CdVO3Cl [Pnma] / r²SCAN / static k value: 11.3
NiIn₂GeO₆ [R3] / r2SCAN+U and HSE06 / static k value: 12.0
BaBi₂O₆ [P3̄1m] / r²SCAN / static k value: 11.4
Ca₂ThS₄ [Cmmm], uniaxial strain ε = -4.5% along [001] / r2SCAN+D3(BJ)-ATM / static k value: 10.8
MgSnAsP [Cc] / r2SCAN and r2SCAN+rVV10 / static k value: 11.3
Cs₂NaAsO₄ [P2₁/m] / r²SCAN / static k value: 8.0
hexagonal perovskite Ba₅Ta₄O₁₅, +2% (0001) biaxial strain / GGA-PBEsol / static k value: 62.0; vs measured: unstrained Ba5Ta4O15 (P-3m1): static permittivity 28 (powder, microwave resonator)
Sc₂Ti₄O₉ [Cc] / r2SCAN+U and HSE06 / static k value: 17.9
KNbO3 [Amm2], -1.2% biaxial strain in the (001) plane / r²SCAN / static k value: 47.5; vs measured: unstrained KNbO3 (Amm2): static permittivity 700 (293 K, approximate value)
PbCd₂STe₂ [P3m1] / r²SCAN / static k value: 12.3
BaTiV₂O₈ [P3̄m1] / r²SCAN / static k value: 20.1
Ba₄Mg₂B₃C₉O₁₅N₉ [P1] / HSE / static k value: 8.4
K₄Au₆S₅ [P6̄2c] / r2SCAN and r2SCAN+rVV10 / static k value: 7.5
AgAlSiSe4 [I-4] / r2SCAN and r2SCAN+rVV10 / static k value: 8.6
Ba₂HfTiO₆ [Fm3̄m] / HSE / static k value: 85.7; vs measured: BaHf0.5Ti0.5O3 (alloy, cubic perovskite, Pm-3m): static permittivity 90 (film, approximate, annealed at 700 C)
LaGaO₃ [Pm3̄m] / r²SCAN / static k value: 89.9; vs measured: LaGaO3 (perovskite, Pnma): static permittivity 25 (298 K)